| compound | space group | system | lab value | method | remark | result |
|---|---|---|---|---|---|---|
| Sr<sub>2</sub>RuRhGe<sub>2</sub> | P-4m2 | - | - | r2SCAN | - | shear modulus 34.9 GPa; Young's modulus (Y) 83.7 GPa; Poisson's ratio σ 0.20; calculated density 6.28 g/cm³; incompressibility K 32.9 GPa; A^U 3.1 |
| MgHgZn2Se4 | P-4m2 | -4.5% biaxial strain in the (001) plane | - | PBEsol+D3(BJ) | - | total energy per atom referenced to zero strain 19.05 meV per atom; average of the two in-plane principal stresses (tension taken as positive) -2.942 GPa |
| YB<sub>4</sub> | P4/mbm | - | bulk modulus = 185 GPa (powder, high-pressure X-ray diffraction) | r2SCAN | - | pressure coefficient of the highest-frequency mode 8.9 cm-1/GPa; Grueneisen coefficient of the highest-lying vibrational mode 1.32; lowest mode Grüneisen constant from 50 cm-1 upwards 0.37; B<sub>0</sub> 183 GPa |
| Au<sub>12</sub>In<sub>3</sub>Sn | Pmm2 | - | - | r2SCAN | - | mean Bader charge on gold atoms -0.30 e; mean Bader charge on indium atoms 0.94 e; mean Bader charge on tin atoms 0.83 e |
| ScAlN<sub>2</sub> | P4/mmm | at 6 GPa | - | sX-LDA | - | V/N 9.5 Å³ per atom |
| LiSr4Si4N8F | P4nc | (100) surface, ending in SrSi over N, from the bulk band edges | - | HSE06 | - | surface electron affinity χ -0.18 eV |
| Bi2OTe2 | P4/nmm | - | - | HSE06+D3 | - | V/N 26.6 Å³ per atom |
| K2Mn3Po4 | Ibam | - | - | HSE06 | - | computed bandgap energy 2.03 eV |
| Sr<sub>2</sub>Ga<sub>2</sub>S<sub>5</sub> | Pbca | - | - | r2SCAN | - | elastic modulus c<sub>11</sub> 70.1 GPa; elastic modulus c<sub>12</sub> 31.8 GPa; elastic modulus c<sub>13</sub> 30.4 GPa; elastic modulus c<sub>22</sub> 72.2 GPa; elastic modulus c<sub>23</sub> 21.4 GPa; elastic modulus c<sub>33</sub> 88.3 GPa |
| Ba<sub>2</sub>Bi | P4/nmm | - | - | r²SCAN+rVV10 | - | principal component of the electric field gradient at the bismuth site 1.18 ×10²¹ V/m²; electric field gradient asymmetry η at the bismuth nucleus 0.00; magnitude of C<sub>Q</sub>(Bi) 12.0 MHz; highest nuclear quadrupole resonance frequency of bismuth 2.00 MHz |
| Y<sub>3</sub>In<sub>2</sub>Al | P4/mmm | - | - | r2SCAN | - | Y 4d projected DOS at the Fermi level (states/eV per Y atom) 0.57; In 5s projected DOS at the Fermi level (states/eV per In atom) 0.052; In 5p projected DOS at the Fermi level (states/eV per In atom) 0.16; Al 3p projected DOS at the Fermi level (states/eV per Al atom) 0.18 |
| Ni<sub>9</sub>InSb<sub>2</sub> | P4/mmm | - | - | r2SCAN | - | Ni 3d orbital occupancy per atom 8.9; nickel 3d band centre (filled states only, Fermi level at zero) -1.91 eV; In 5s orbital occupancy per atom 1.3; indium 5s band centre (filled states only, Fermi level at zero) -6.78 eV; In 5p orbital occupancy per atom 2.5; indium 5p band centre (filled states only, Fermi level at zero) -4.13 eV |
| La<sub>3</sub>WO<sub>7</sub> | P2<sub>1</sub>/m | - | - | r²SCAN+U | - | principal component of the electric field gradient at the tungsten site -9.37 ×10²¹ V/m²; electric field gradient asymmetry η at the tungsten nucleus 0.83 |
| Ag (001) in contact with Ca-ended orthorhombic perovskite-type CaSnO<sub>3</sub> (010) | - | - | - | r²SCAN+rVV10 | this method failed a lab check: a work of adhesion's change between two substrates | work of separation (WoS) 0.75 J/m^2; work of adhesion (lesser of the work of separation and twice the metal surface energy) 0.75 J/m^2; contact angle (CA) 115 deg |
| Fe<sub>3</sub>Ni<sub>3</sub>Sb<sub>4</sub> | C2/m | - | - | r²SCAN+rVV10 | - | V/N 16.5 Å³ per atom |
| CdInSbTe | R3m | Te antisite on the Sb site (TeSb), in the growth that favours it most | - | r²SCAN+rVV10 with HSE06 band edges | - | defect formation energy E^f for a mid-gap Fermi level 0.09 eV |